Formula & Symmetry & Case & Method & Remark & Result & observed \\
\hline
rhombohedral thallic iodate & R-3 & - & HSE06 hybrid DFT & - & ion-clamped dielectric constant 4.02; refractive index 2.00; optical birefringence 0.170; optical reflectivity at photon energies below E$_g$ 0.112; high-frequency polarizability α$_∞$ 23.6 Å³ per formula unit & - \\
double perovskite LiLa$_2$TaO$_6$ & - & - & r2SCAN meta-GGA & - & dimensionless Fröhlich coupling strength for electrons 4.66; polaron binding energy for electrons 337 meV; mean LO phonon frequency ω$_{LO}$ 68 meV & - \\
cubic Rb$_2$BiPuO$_6$ & Fm-3m & - & r2SCAN+U & - & E above hull 20 meV/atom; density 7.32 g/cc & - \\
CrV3Sb2(PO4)6 & P1 & - & r2SCAN+U & - & DOS effective mass m$_d$* of the conduction band 9.6 m_e; CB effective density of states at room temperature 7.5e+20 cm^-3; energy difference from the first conduction band to the next with the same spin 0.24 eV; absolute energy difference between the majority- and minority-spin conduction band edges 0.20 eV; m$_h$* 15 m_e; m*$_{DOS}$,h 6.4 m_e & - \\
rhombohedral Ca$_4$Ga$_2$As$_2$Te$_3$ & R-3m & - & r2SCAN+rVV10 & - & volume per atom 27.4 Å3/atom & - \\
triclinic Ba$_4$Ti$_{11}$O$_{26}$ & P1 & - & r2SCAN meta-GGA & - & dominant Raman mode frequency 910 cm^-1; area percentage of the strongest Raman peak 4; scattering efficiency of the strongest Raman line 120 ×10⁻⁹ per cm per sr; Raman scattering efficiency dS/dΩ summed over all modes 2800 ×10⁻⁹ per cm per sr; ⟨ε$_∞$⟩ 4.89 & - \\
monoclinic Y$_4$Au$_2$In$_5$ & P2/m & - & r2SCAN meta-GGA & - & mean Bader atomic volume of yttrium 16.8 Å3; mean Bader atomic volume of gold 27.5 Å3; mean Bader atomic volume of indium 30.4 Å3 & - \\
trigonal sulfur(VI) fluoride & P-3m1 & (30-32) face & r2SCAN+rVV10 & - & specific surface energy 0.11 J m⁻² & - \\
orthorhombic Ti$_3$Sn$_2$O$_{10}$ & Cmm2 & - & r2SCAN+rVV10, averaged at 300 K & - & direction-averaged hole mass 1.93 m_e & - \\
orthorhombic Sr$_2$Mn$_2$O$_5$ & Pbam & - & r2SCAN+U & - & first-order pressure coefficient of the electronic gap 9.5 meV/GPa; computed volumetric deformation potential of the energy gap -1.13 eV; computed slope of the minimum direct gap vs. ln(V/V$_0$) -1.06 eV; logarithmic volume derivative of the magnetic moment 0.21; bulk modulus −V(∂P/∂V) 119 GPa & - \\
monoclinic SrPb$_2$C$_3$O$_9$ & C2 & - & r2SCAN meta-GGA & - & density 5.285 g/cc; average nearest-neighbor distance 1.528 angstrom; lattice parameter a 13.15 angstrom; b-axis lattice constant 5.102 angstrom; cell parameter along the c axis 6.638 angstrom; cell angle beta (conventional cell) 105.7 deg & - \\
monoclinic MnNp$_2$Cl$_8$ & C2/m & - & HSE06 hybrid DFT & - & highest Mn on-site moment magnitude within atom-centered spheres 4.50 μ_B; highest Np on-site moment magnitude within atom-centered spheres 3.68 μ_B & - \\
Nb2WCN2 & Amm2 & +3% shear strain between [010] and [001] & HSE12+SOC & - & mean density of states in a window of roughly ±0.2 eV centred on E$_F$ 0.050 states/eV per atom; elastic strain energy 7.145 meV/atom; τ$_{shear}$ 7.260 GPa & - \\
Li2PtGa & F-43m & - & r2SCAN meta-GGA & - & plasma frequency 7.58 eV; root-mean-square Fermi velocity 9.56 ×10⁵ m/s; ρ·λ 8.59 ×10⁻¹⁶ Ω m² & - \\
gamma-silver monoiodide & - & - & r2SCAN meta-GGA & signs depend on the cell's orientation & frequency-doubling coefficient d$_{14}$ 5.67 pm/V & - \\
tetragonal Ni$_2$RuIr & I-4m2 & - & r2SCAN meta-GGA & - & mean Bader atomic volume of nickel 9.9 Å3; mean Bader atomic volume of ruthenium 13.3 Å3; mean Bader atomic volume of iridium 15.6 Å3 & - \\
C10H11N3O & Cc & - & r2SCAN+rVV10 shifted to the HSE06 gap & - & RI (long-wavelength limit) 1.84; ion-clamped dielectric constant 3.40; n(589 nm) 1.95; long-wavelength refractive-index anisotropy 0.609; birefringence at a wavelength of 589 nm 0.793; threshold energy for direct absorption of 1 per micrometer 3.37 eV & - \\
orthorhombic NiRh$_2$Te$_2$ & Ibam & - & r2SCAN meta-GGA & - & plasma frequency 2.94 eV; root-mean-square Fermi velocity 4.17 ×10⁵ m/s; ρ·λ 26.1 ×10⁻¹⁶ Ω m²; lowest plasma frequency ω$_p$ 2.50 eV; maximum plasma energy ħω_p 3.18 eV; product of resistivity and electron mean free path along the most favourable axis 23.4 ×10⁻¹⁶ Ω m² & - \\
monoclinic GaAl$_3$As$_2$BiSb & Cm & - & WC & - & formation energy per atom -0.19 eV/atom & - \\
monoclinic ScGa$_3$N$_4$ & Cm & C on the N site, 2a position with (x, y, z) = (0.31, 0, 0.3) & r2SCAN with HSE06 band edges & - & N$_{unpaired}$ (q = +3) 0.00; N$_{unpaired}$ (q = 0) 1; N$_{unpaired}$ (q = -1) 0.00 & - \\
orthorhombic radium gadolinium copper selenide RaGdCuSe3 & Cmcm & 155Gd Mössbauer resonance & r2SCAN+rVV10 & - & Gd Mössbauer isomer shift with respect to a source in SmPd$_3$ 0.55 mm/s; Gd quadrupole coupling constant 1.38 mm/s; gadolinium electric field gradient (V$_{zz}$) 3.14 ×10²¹ V/m²; asymmetry parameter of the electric field gradient at Gd 0.70 & - \\
rhombohedral Co$_2$Ti$_3$W(PO$_4$)$_6$ & R3 & - & r2SCAN+U & - & magnitude of the W spin magnetic moment with spin-orbit coupling 1.39 μ_B; net spin magnetic moment including spin–orbit interaction 2.04 μB per formula unit & - \\
monoclinic F1 Ge1 O3 P1 & P2_1/c & - & r2SCAN+rVV10 & - & m$_e$* 0.83 m_e & - \\
orthorhombic CsCu$_2$Br$_3$ & Cmcm & hole carriers & r2SCAN+SOC & - & largest ratio of power factor to scattering time at room temperature 5.2 ×10¹⁰ W/(m K² s); largest ratio of power factor to scattering time at 600 K 8.1 ×10¹⁰ W/(m K² s); largest ratio of power factor to scattering time at 900 K 8.6 ×10¹⁰ W/(m K² s) & - \\
trigonal NaCe$_2$Y$_5$Th$_2$N$_{10}$ & P3m1 & - & r2SCAN meta-GGA & the magnetic order is undecided & site magnetic moment (max.) 0.18 μ_B; μ$_{0M}$ 0.03 T; magnitude of the spin polarization at the Fermi level 9 %; ferromagnetic stabilization energy relative to the lowest competing magnetic order 0.0 meV per magnetic atom & - \\
tetragonal MgInZr$_8$Cu$_2$ & I4/mmm & - & DFT-LDA & - & mean density of states in a window of roughly ±0.4 eV centred on E$_F$ 0.812 states/eV per atom & - \\
tetragonal Ba$_2$AgZn$_4$Si$_3$ & P-4m2 & - & r2SCAN meta-GGA & metallic, and in good metals electrons carry most of the heat & Pugh's ratio B/G 2.16; longitudinal sound velocity 4.23 km/s; S-wave velocity V$_S$ 2.26 km/s; average sound speed v$_{avg}$ 2.53 km/s; Debye temperature θ$_D$ 273 K; minimum lattice thermal conductivity κ$_{min}$ 0.64 W/(m K) & - \\
monoclinic NaAuSe$_2$ & P2$_1$/c & - & MACE-MPA-0 (machine-learned potential) & - & volume per atom 25.6 Å3/atom & volume = 23.74 Å³/atom (diffraction) \\
tetragonal Au$_4$Al$_2$Sn$_3$BiSb$_2$ & I-42m & - & GGA-PBEsol & without LO-TO splitting & top zone-centre optical mode 209 cm^-1 & - \\
orthorhombic MgAuO$_2$ & Cmmm & - & r2SCAN meta-GGA & - & plasma frequency 0.98 eV; root-mean-square Fermi velocity 1.94 ×10⁵ m/s; ρ·λ 133 ×10⁻¹⁶ Ω m²; lowest plasma frequency ω$_p$ 0.72 eV; maximum plasma energy ħω_p 1.26 eV; product of resistivity and electron mean free path along the most favourable axis 86.0 ×10⁻¹⁶ Ω m² & - \\
cubic Bi$_{12}$NbO$_{20}$ & I23 & temp. 300 K & r2SCAN meta-GGA & - & frequency at which the normalised accumulated lattice thermal conductivity for 100 nm crystallites reaches 50% 28 cm^-1; frequency at which the normalised accumulated lattice thermal conductivity for 100 nm crystallites reaches 90% 179 cm^-1 & - \\
wolframite-type ScTaO4 & P2/c & (010) surface, ending in 2 O over Sc & r2SCAN meta-GGA & - & isotropic surface stress f (tensile positive) 1.6 N/m & - \\